Calculated properties

Compound & Space group & System & experiment & Functional & Remark & Result \\
\hline
Hf2 Pt1 Se8 Sn1 & P2/m & uniaxial strain ε = -2.4% along [100] & - & r²SCAN+rVV10 & - & density of states within about 0.4 eV of the Fermi level 0.196 states/eV per atom; energy relative to the unstrained cell 3.350 meV/atom; uniaxial stress, positive in tension -1.900 GPa \\
Li2 Pb1 Se3 Sn1 & Cm & - & - & GGA-PBEsol & - & transverse speed of sound in a polycrystal 1.682 km/s; elastic Debye temperature 192.6 K \\
S1 Ta6 Te3 & Amm2 & uniaxial strain ε = -1% along [010] & - & rVV10 & - & lowest optical phonon at the zone centre (negative if imaginary) 47.36 cm⁻¹ \\
TmTl(110) deposited on Gd$_2$Ti$_2$O$_7$(110) & - & - & - & r²SCAN+rVV10 & this method failed a lab check: work of separation & work of separation 1.62 J/m² \\
Br6 Cd1 Te1 & C2/m & - & - & HSE & - & calculated band gap 2.67 eV \\
(100) Al2 Ca1 Rh2 surface & P4/nmm & 4.3 Å slab & - & r²SCAN & - & mean distance to the nearest neighbour 2.490 Å; distance between the film's outermost nuclei 3.387 Å; shortest distance between two atoms 2.416 Å \\
β-MoB & Cmcm & +1% biaxial strain in the (010) plane & unstrained MoB (I41/amd): volume 10.23 Å³/atom (diffraction) & LAK & - & volume 10.7 Å³/atom \\
Cu$_2$ZnSiS$_4$(010) deposited on hexagonal ZnS(10-10) [4H polytype] & - & - & - & r²SCAN+rVV10 & - & work of separation 0.57 J/m²; shortest distance across 2.29 Å; interface dipole -0.35 eV \\
As1 Be1 P1 Si1 & I2$_1$2$_1$2$_1$ & n-type conduction & - & r²SCAN with spin–orbit coupling & - & highest power factor over relaxation time (with a coefficient of at least 100 microvolt per K, 300 K) 2.9 ×10¹⁰ W/(m K² s); highest power factor over relaxation time (with a coefficient of at least 100 microvolt per K, 600 K) 17 ×10¹⁰ W/(m K² s); highest power factor over relaxation time (with a coefficient of at least 100 microvolt per K, 900 K) 48 ×10¹⁰ W/(m K² s) \\
Bi1 La1 O1 S2 & P4/nmm & - & band gap 1.0 eV (tetragonal layered, CeOBiS2 type, powder, diffuse reflectance) & r²SCAN+rVV10 & - & calculated band gap 1.02 eV \\
C$_6$H$_3$OP & Pnma & - & - & r²SCAN+rVV10 & - & electrons per atom (filled shells, O 2p) 4.9; band centre from the valence band top (filled shells, O 2p) -2.05 eV \\
Fe1 Lu1 O3 & R3c & - & - & r²SCAN+U & - & bulk modulus 165 GPa \\
Sc1 Si1 & Pnma & - & - & r²SCAN & - & unscreened plasma energy of free electrons 3.71 eV; least unscreened plasma energy over polarisations 2.31 eV; lowest plasmon 16.20 eV; sunlight absorbed by an opaque piece 50 %; daylight through a 10 nm film 29 %; width of hyperbolic range 0.18 eV \\
RuGeSi & P4/nmm & (001) surface, 16.1 Å film & - & r²SCAN+SOC & - & surface energy 1.15 J/m2 \\
Si-Ca-B-Y-O-N glass (cation ratio Si:Ca:B:Y = 50:27:14:9, N/(N+O) = 0.39) & - & - & - & r²SCAN+rVV10 & a learned potential made the glass & harmonic heat capacity (100 K) 0.248 J/(g K); harmonic heat capacity (150 K) 0.390 J/(g K); harmonic heat capacity (200 K) 0.505 J/(g K); harmonic heat capacity (250 K) 0.600 J/(g K); harmonic heat capacity (300 K) 0.677 J/(g K); harmonic heat capacity (400 K) 0.790 J/(g K) \\
Ca1 O12 Pu3 Rb2 & P-1 & - & - & r²SCAN+U & - & net moment 0.11 μB/atom \\